Within PBEsol, Sc2SiGe [Amm2] (remark: without LO-TO splitting) is found to have a highest zone-center phonon of 341 cm⁻¹.
AgCuAl2O4 [P-6m2] (-3.6% biaxial strain in the (0001) plane, other dimensions held) was studied in PBEsol+D3(BJ), where its calculated band gap equals 1.07 eV.
SrCa2GaO [P4/mmm] was studied in r2SCAN, where its field gradient Vzz (Sr) equals -2.71 ×10²¹ V/m², its field gradient's asymmetry (Sr) equals 0.00, its quadrupole coupling size (Sr) equals 20.0 MHz, its highest NQR line (Sr) equals 3.34 MHz, its field gradient Vzz (Ca) equals -4.58 ×10²¹ V/m² and its field gradient's asymmetry (Ca) equals 0.17.
Within r2SCAN, Pr3WO6Cl3 [P6_3/m] is found to have a strongest infrared line of 335 cm-1, a strongest infrared line's intensity of 2535 km/mol, a total infrared intensity of 9658 km/mol and a highest polar longitudinal frequency of 667 cm-1.
Within r2SCAN+rVV10, CsAuSnSe3 [C2/m] is found to have a volume of 33.2 Å³ per atom.
Within r2SCAN with HSE06's shift, amorphous Sn48Ge20In16Zn16 oxide (remark: a learned potential made the glass) is found to have a refractive index at 633 nm of 2.012.
In experiments on LiNbO3 (R3c), the volume is 10.63 Å³/atom (293 K, diffraction). ferroelectric LiNbO3 was studied in PBEsol, where its volume equals 10.5 Å³ per atom.
Within r2SCAN, a crystalline ReW/a-Al2O3 stack, with 4.5 O/nm² at the interface (remark: a learned potential made the glass) is found to have a work function of the parted electrode of 5.545 eV and a unrelaxed work of separation of 2.760 J/m².
Within r2SCAN with HSE06 band edges, N at the O position (N_O) in Th2O(PO4)2 [Cmce] (16g site at (0.17, 0.18, 0.42), under growth conditions most favorable to the defect) is found to have a formation energy with Fermi level in mid gap of 1.44 eV.
PbBiF5 [P1] was studied in r2SCAN, where its nearest neighbours (Bi–F) equals 2.19 Å and its nearest neighbours (Pb–F) equals 2.43 Å.
Within r2SCAN, ErBi2O4Br [P4/mmm] (300 K) is found to have a lattice thermal conductivity of 6.6 W/(m K), an isotopically pure lattice thermal conductivity of 6.6 W/(m K), a lattice thermal conductivity in 100 nm grains of 4.7 W/(m K), a lattice thermal diffusivity of 3.2 mm²/s, an isochoric heat capacity of 2.06 MJ/(m³ K) and a heat capacity weighted anharmonic linewidth percent of frequency of 2.8.
Within r2SCAN, Y3Ag3Ga8 [Immm] is found to have a colour CIELAB (L*) of 82, a colour CIELAB (a*) of 0.00, a colour CIELAB (b*) of 1 and a colour CIELAB (C*) of 1.
Within r2SCAN with HSE06 band edges, the O self-interstitial (O_i) in Mg3WO6 [R-3] (under the most favorable growth conditions for the defect) is found to have a formation energy with Fermi level in mid gap of 2.63 eV.
The (100) surface of Y3ZnAl2 [P4/mmm] (ending in half a plane of ZnAl2 over 3 Y) was studied in r2SCAN, where its tensile surface stress averaged over directions equals 0.7 N/m.
Within r2SCAN, Zr2InC MAX phase [P6_3/mmc] is found to have a states at the Fermi level of 0.26 per eV per atom.
Within r2SCAN, TaFeCoNi [Pmmm] (remark: metallic, and in good metals electrons carry most of the heat) is found to have a bulk over shear modulus of 1.97, a longitudinal sound speed of 5.60 km/s, a transverse sound speed of 3.08 km/s, a mean sound speed of 3.44 km/s, a Debye temperature of 445 K and a minimum lattice thermal conductivity of 1.2 W/(m K).
Within r2SCAN+SOC, Mg2Ga2Te2S3 [P-3m1] is found to have a valence spin splitting of 0.00 meV, a valence spin splitting coefficient α of 0.00 eV Å, a conduction spin splitting of 0.00 meV and a conduction spin splitting coefficient α of 0.00 eV Å.
Within r2SCAN, Bi3InMo2O12 [C2/c] is found to have a rms displacement along one axis at 0 K (Bi) of 0.032 Å, a rms displacement along one axis at 0 K (In) of 0.034 Å, a rms displacement along one axis at 0 K (Mo) of 0.037 Å and a rms displacement along one axis at 0 K (O) of 0.063 Å.
Within r2SCAN+rVV10, R-3m Bi2Te3(0001) on R3m InSe(0001) is found to have a work of separation of 0.20 J/m², a shortest distance across of 3.59 Å and an interface dipole of -0.01 eV.
Within HSE06, Ba6Ca6Mg(CO3)13 [R3] is found to have a calculated band gap of 6.67 eV.
Nb8Ag [I4/mmm] (+1% biaxial strain parallel to (001), zero out-of-plane strain) was studied in PBEsol (remark: without LO-TO splitting), where its highest zone-center phonon equals 220 cm⁻¹.
VMnFe [P3m1] was studied in r2SCAN, where its magnetisation equals 0.84 T and its spin polarisation at Fermi level equals -3 %.
Within r2SCAN+U, Y2CoPdO6 [P2_1/c] is found to have a rms displacement along one axis at 0 K (Y) of 0.036 Å, a rms displacement along one axis at 0 K (Co) of 0.038 Å, a rms displacement along one axis at 0 K (Pd) of 0.029 Å and a rms displacement along one axis at 0 K (O) of 0.055 Å.
YbFe2Al10 [Cmcm] was studied in r2SCAN, where its largest spin moment within a sphere equals 1.04 μB and its best other order less best altermagnet equals -4.9 meV per magnetic atom.
Within r2SCAN, rutile MgF2 is found to have a lattice thermal conductivity in its best direction at 300 K by the Boltzmann equation in r2SCAN of 29.82 W/(m K) and a rise in the lattice thermal conductivity in r2SCAN at 300 K with one isotope of each element of 1.52 %.
AsTe5 [Cmmm] was studied in r2SCAN+rVV10, where its width of hyperbolic range equals 0.00 eV and its mean interband ε2 from 800 to 2500 nm equals 89.
EuMg2OsH8 [P-3m1] was studied in r2SCAN+U, where its mean field temperature equals 3.5 K, its Curie Weiss temperature equals 3.5 K, its magnon bandwidth equals 0.46 meV and its exchange stiffness equals 0.02 pJ/m.
Within r2SCAN, SrPt4Sn12 [Im-3] is found to have a unscreened plasma energy of free electrons of 3.19 eV, a lowest plasmon of 14.22 eV, a sunlight absorbed by an opaque piece of 35 %, a daylight through a 10 nm film of 21 % and a mean interband ε2 from 800 to 2500 nm of 58.
Within r2SCAN+rVV10, SrLa5Te8 [I-4] is found to have a states at the Fermi level of 0.60 per eV per atom.
Within r2SCAN+rVV10, AgHg2AlTe4 [I-42m] (at 300 K) is found to have a frequency below which heat is carried in 100 nm grains (50%) of 25 cm-1 and a frequency below which heat is carried in 100 nm grains (90%) of 73 cm-1.
A neutral vacant C site (Va_C) in TiVZnC [P6_3mc] (C-rich regime) was studied in r2SCAN, where its formation energy equals 3.04 eV.
CuAg3 [C2/m] was studied in r2SCAN, where its states at the Fermi level per eV per atom of its element (Cu 3d) equals 0.088 and its states at the Fermi level per eV per atom of its element (Ag 4d) equals 0.040.